* CdZn3Al8S16 (R3m, no. 160): r2SCAN shifted to the HSE06 gap onset of direct absorption at 1 per μm 3.61 eV, calculated onset above band gap 0.17 eV, onset of direct absorption at 10 per μm 4.89 eV, direct absorption at 589 nm 0.00 per μm, efficiency of an ideal solar cell 0.5 μm thick by direct absorption 0.9 %
* Cu3PdO6 (P2/m): r²SCAN magnetisation 0.28 T, spin polarisation at Fermi level -39 %
* Cd (0001) on LiTaO3 (10−10) (lithium niobate type): r2SCAN+rVV10 with HSE06 band edges electron barrier 0.791 eV
* silver bismuth tungstate (110) (C2/m, no. 12): r²SCAN surface energy 0.34 J/m2
* bismuth diselenide (C2/m, no. 12): r2SCAN+rVV10 calculated band gap 0.58 eV
* SrMg2MnSe4 (Cmcm, no. 63): r²SCAN energy above hull 92 meV/atom, cohesive energy 3.79 eV/atom, density 4.45 g/cm³
* Ba3Al2P4 (Pnma): r2SCAN + SOC undoped Seebeck coefficient (900 K) -209 μV/K
* In3Au2P5 (C2/m): MACE-MPA-0 (machine-learned potential) formation energy 0.11 eV/atom
* CoIr (001) (I41/amd, no. 141), CoIr-terminated, with CoIr beneath: r²SCAN outer atoms move out from slab middle (Ir) -0.01 Å, outer atoms move out from slab middle (Co) -0.01 Å
* rock-salt cadmium(II) telluride: r2SCAN+rVV10 volume 27.7 Å³/atom; vs experiment: CdTe (F-43m): volume 34.01 Å³/atom (diffraction)
* Y4ZrScZn6 (C2/m, no. 12): HSE06 formation energy -0.34 eV/atom
* Sr4O3F2 (C2/m, no. 12): LDA (remark: doubtful: it includes the strain energy of another functional's geometry) formation energy -3.39 eV/atom